DFT results

Sn2Au8Cu (Immm, no. 71) was studied in DFT (r2SCAN), where its colour parameter L* equals 87, its CIELAB a* equals 0.00, its CIELAB b* (+ yellow, − blue) equals 5 and its C*_ab equals 5.
Experiment gives unstrained SiO2 (P42/mnm) an optical gap of 8.75 eV (single crystal, 290 K, optical absorption threshold). Within hybrid DFT (HSE06), coesite (SiO2) (C2/c, no. 15) (+0.8% equibiaxial strain in (010)) is found to have a calculated smallest direct gap of 7.750 eV, a strain energy of 0.979 meV/atom and a mean in-plane normal stress in the tension-positive convention of 1.980 GPa.
Bi8Se9 (R-3m, no. 166) was studied in r2SCAN+rVV10, where its volume equals 30 Å³ per atom.
BiLaSr2O6 (R-3, no. 148) was studied in DFT (r2SCAN), where its energy above the ground-state hull equals 20 meV/atom, its cohesive energy of the solid equals 5.26 eV/atom, its mass density equals 6.36 g/cc and its formation energy E_f calculated with spin–orbit coupling (SOC) equals -2.529 eV/atom.
Within BEEF-vdW, Hf2MoPt (P4/mmm) is found to have a volume of 18 Å³ per atom.
Within r2SCAN+rVV10 with HSE06 band edges, Cl on O's site in C6H12O2 (P-1) (site 2i at 0.37 0.2 0.49, in equilibrium with the phases into which the crystal would decompose) is found to have a formation energy (charge 0, Fermi level at VBM) of 2.23 eV and a formation energy (charge -1, Fermi level at VBM) of 7.69 eV.
Ni2CoY (R-3m, no. 166) was studied in DFT (r2SCAN), where its formation enthalpy equals -0.2 eV/atom.
Within DFT (r2SCAN), Ag3Bi3AlS8 (R-3m) is found to have a R at λ = 450 nm of 48 %, a R at λ = 550 nm of 42 %, a R at λ = 633 nm of 38 % and a R at λ = 650 nm of 37 %.
Within r2SCAN+SOC, conduction-band electrons in SnAuSm (P6_3mc, no. 186) (remark: The undoped crystal's own electrons and holes change the coefficient by 10 μV/K or more up to 10²¹ per cm³ at 300 K, up to 10²¹ at 600 K and up to 10²¹ at 900 K, and the second set's often at heavier doping and lower temperature too. Those values hang on the overlap, and on giving electrons and holes the same relaxation time. r2SCAN can close a real gap. In the DFT code and without spin-orbit coupling, HSE06 gives these bands no gap) is found to have a maximum PF/τ at room temperature of 9.3 ×10¹⁰ W/(m K² s), a maximum PF/τ at 600 K of 19 ×10¹⁰ W/(m K² s) and a maximum PF/τ at 900 K of 22 ×10¹⁰ W/(m K² s).
Ima2 Sr2In2O5(100) on I-42d CdSiAs2(101) was studied in r2SCAN+rVV10, where its shortest interfacial contact distance equals 1.60 Å.
Within DFT (r2SCAN), CaNi2In9 (P6/mmm) is found to have an elastic stiffness constant C11 of 86.1 GPa, an elastic stiffness constant C12 of 66.5 GPa, an elastic stiffness constant C13 of 34.2 GPa, an elastic stiffness constant C33 of 87.7 GPa and an elastic stiffness constant C44 of 11.8 GPa.
Within r2SCAN+rVV10, PaMnRa3S6 (R-3c, no. 167) is found to have an energy above the ground-state hull of 0.0 meV/atom, a cohesive energy of the solid of 5.13 eV/atom, a mass density of 6.32 g/cc and a formation energy E_f calculated with spin–orbit coupling (SOC) of -2.049 eV/atom.